First-principles data

Li$_{2}$ThN$_{2}$ [P$\bar{3}$m1] by the RPA on the volume (on PBEsol's orbitals) -> volume in the random-phase approximation 13.04 A^3/atom; vs experiment: Li2ThN2 (P-3): volume = 13.11 Å³/atom (diffraction)
KLiB$_{2}$O$_{4}$ [P2$_{1}$] by hybrid DFT (HSE06) -> volume per atom 13.2 A^3/atom
A15 V$_{3}$Ge [Pm$\bar{3}$n] by DFT (r2SCAN) -> shear modulus of elasticity 66 GPa
aluminum arsenide by GW (G0W0@PBE) -> computed energy gap 2.06 eV; vs experiment: band gap = 2.2 eV (298 K)
Pb2Zn2Se2TeS [P3m1] by DFT-PBEsol -> density ρ 6.087 g cm⁻³, average nearest-neighbor distance 2.574 angstrom, a 4.071 angstrom, unit cell dimension c 16.40 angstrom, mean bond length between the Pb site and its 4 nearest neighbours 2.974 angstrom
CsY(CO3)2 [R-3m] by hybrid DFT (HSE06) -> computed min. direct gap 5.79 eV, density ρ 3.50 g cm⁻³, energy relative to competing phases -54 meV per atom
NiCu$_{2}$In [F$\bar{4}$3m] by MACE-MPA-0 (machine-learned potential) -> minimum optical phonon frequency ω$_{min}$ at the Γ point (imaginary modes negative) 132.2 cm^-1
Li$_{2}$GeWO$_{6}$ [P312] by DFT (r2SCAN) -> volume per atom 8.8 A^3/atom
Li3Sb [Fm-3m] by DFT-PBEsol -> single-crystal elastic constant C44 50.63 GPa, Poisson's ratio (Voigt–Reuss–Hill average) 0.178
Ti$_{2}$O$_{3}$(TeO$_{3}$) [P31m] by DFT (r2SCAN) -> volume per atom 12.7 A^3/atom
TiFe [Pm-3m] by DFT (r2SCAN) -> net magnetic moment μ 0.00 Bohr magnetons per atom
beta-magnesium silicide, -1.2% uniaxial strain parallel to [111] by HSE03 -> computed energy gap 0.37 eV; vs experiment: unstrained Mg2Si (antifluorite, Fm-3m): band gap = 0.77 eV (0 K)